Simulation summary

Compound & Symmetry & System & Functional & Volume [Å³/atom] & measured \\
\hline
BaSrCa2S4 & Cmmm & - & vdW-DF2 & 28 & - \\
S₄SeSn & No. 10 & at 2 GPa & rVV10 & 22 & - \\
N₃TiW & No. 148 & no spin & r2SCAN & 11 & - \\
Tl2WCl2F4 & C2/m & - & r2SCAN+U & 21 & - \\
NiSi₂TiV₂ & No. 166 & - & PBEsol & 15 & - \\
Al₃AsGa₅Sb₇ & No. 6 & - & PBEsol & 28 & - \\
LaAu9In2 & R-3m & - & r2SCAN & 21 & - \\
AgAl₃Cu & No. 107 & - & HSE06 & 15 & - \\
Cr₃Hf₂N₆Nb & No. 156 & - & PBEsol & 10 & - \\
AuBa₈Sb₅ & No. 82 & - & r2SCAN+rVV10 & 40 & - \\
Al₃Co₂Ni & No. 65 & - & PET-OMat-S (machine-learned potential) & 12 & - \\
BaSn₂Te₃ & No. 15 & - & r2SCAN+rVV10 & 36 & - \\
GeAs2Te4 & R-3m & - & r2SCAN+rVV10 & 28 & - \\
C₆H₄BClF₃NO₂ & No. 15 & - & r2SCAN+rVV10 & 11 & volume = 12.17 Å³/atom (120 K, diffraction) \\
AgCu₃F₇ & No. 12 & - & r2SCAN+U & 12 & - \\
AsCl₆CuK₂ & No. 5 & - & r2SCAN+rVV10 & 25 & - \\